First-principles data

r2SCAN+U predicts that Ba4Mn3ZrO12 (R-3m) (temp. 600 K) has a cubic forces at classical thermal displacements percent of harmonic of 20, a four phonon percent of heat carrying phonons scattering of 13 and a tunnelling percent of conductivity of 19. r²SCAN gives CuSc5Se4 (I4/m) an interband ε2 (0.5 eV) of 47, an interband ε2 (0.75 eV) of 33, an interband ε2 (1 eV) of 29, an interband ε2 (1.25 eV) of 21, an interband ε2 (1.5 eV) of 13 and an interband ε2 (2 eV) of 8.9. r²SCAN gives MgCuAg2 (Fm-3m) a unscreened plasma energy of free electrons of 8.97 eV, a lowest plasmon of 7.81 eV, a plasmonic quality −ε1/ε2 at 633 nm of 11, a sunlight absorbed by an opaque piece of 12 %, a daylight through a 10 nm film of 61 % and a mean interband ε2 from 800 to 2500 nm of 6.0. MACE-MPA-0 (machine-learned potential) gives Fe substituting for Pt in Y2PtAg (P4/mmm) (1 in 8) a substitution energy of 2.74 eV. r²SCAN predicts that DyCu2BS4 (P3121) has a formation energy of -0.98 eV per atom. HSE06 predicts that the La_Ga defect in NaLaGa4S8 (Fddd) (32h position, fractional coordinates 0.09, 0.3, 0.25) has a transition level above valence band (+2/+1) of 0.40 eV, a transition level below conduction band (+2/+1) of 2.82 eV, a transition level above valence band (+1/0) of 0.62 eV and a transition level below conduction band (+1/0) of 2.60 eV. r²SCAN predicts that Ca10Al6Si13N30 (P1) has a nearest neighbours (Si–N) of 1.64 Å, a nearest neighbours (Al–N) of 1.78 Å and a nearest neighbours (Ca–N) of 2.19 Å. r²SCAN predicts that K2Cu4Am4S9 (C2/m) has a states at the Fermi level per eV per atom of its element (Cu 3d) of 0.18, a states at the Fermi level per eV per atom of its element (Am 6d) of 0.061, a states at the Fermi level per eV per atom of its element (Am 5f) of 1.34 and a states at the Fermi level per eV per atom of its element (S 3p) of 0.23. r²SCAN predicts that the (10-10) surface of MnCo3Al2 (P-3m1) (ending in MnCo2Al over Co2Al2) has a moment within spheres of topmost atoms (Mn) of 3.72 μB and a moment within spheres of topmost atoms (Co) of 1.57 μB. r2SCAN+rVV10 gives amorphous tantalum titanium lanthanum oxide (Ta0.5Ti0.3La0.2O2.15) (remark: a learned potential made the glass) a density of 6.68 g/cm³. r2SCAN+U predicts that CaLa3Mn4O10 (Pc) has an electron density of states mass of 6.2 m_e, an effective density of conduction states at 300 K of 3.9e+20 per cm³, a distance to the next conduction band of its spin of 1.42 eV, a hole mass of 0.93 m_e, a hole density of states mass of 2.2 m_e and an effective density of valence states at 300 K of 8.4e+19 per cm³. HSE06 predicts that ordered PbSe0.5Te0.5 (R-3m) has a calculated band gap of 0.98 eV. In the lab, PbSe0.5Te0.5 (alloy, Fm-3m) shows a band gap of 0.3 eV (300 K, optical gap). r2SCAN+rVV10 gives La2N (P-3m1) a colour CIELAB (L*) of 71, a colour CIELAB (a*) of 1, a colour CIELAB (b*) of 33 and a colour CIELAB (C*) of 33. r2SCAN with HSE06 band edges gives amorphous ZrO2 covered by crystalline TaZrC2, with 7 O/nm² at the interface (remark: a learned potential made the glass; doubtful) a hole barrier of 4.054 eV. r2SCAN+U gives Co2P3O10 (C2/c) a volume of 15.1 Å³ per atom. r2SCAN+rVV10 predicts that C24H30O18P6Tb2 (P-1) has an elastic constant (C11) of 28.5 GPa, an elastic constant (C12) of 12.9 GPa, an elastic constant (C13) of 9.1 GPa, an elastic constant (C22) of 29.6 GPa, an elastic constant (C23) of 13.9 GPa and an elastic constant (C33) of 47.9 GPa. r2SCAN+rVV10 shifted to the HSE06 gap gives NaYMgCl6 (P-31c) a refractive index at 589 nm (across c) of 1.73 and a refractive index at 589 nm (along c) of 1.71. HSE06 predicts that the (100) Mg2Sn2GeO8 surface (C2/m) (film thickness 15.0 Å) has a calculated band gap of 4.27 eV. r²SCAN predicts that NaSbF6 (Fm-3m) has an energy above hull of 7 meV/atom, a cohesive energy of 3.84 eV/atom, a density of 2.99 g/cm³ and a formation energy with spin-orbit coupling of -2.718 eV/atom. Experiment gives NaSbF6 (Fm-3m) a formation enthalpy of -2060 kJ/mol (298 K). r2SCAN+rVV10 predicts that Ga5As3Se3 (Pmm2) has an electron effective mass of 0.12 electron masses. r²SCAN predicts that Fr2AlTe3O12 (R-3m) has a calculated band gap with spin-orbit coupling of 0.00 eV. r2SCAN+U gives Ti6VO12 (P-1) an elastic constant (C45) of 21.4 GPa, an elastic constant (C46) of 4.9 GPa and an elastic constant (C56) of 4.4 GPa. r²SCAN predicts that La5Rh3Al2 (I213) has a magnetic moment of 0.13 μB per atom. r²SCAN predicts that ThPtSn (F-43m) has a magnetic moment of 0.00 μB per atom.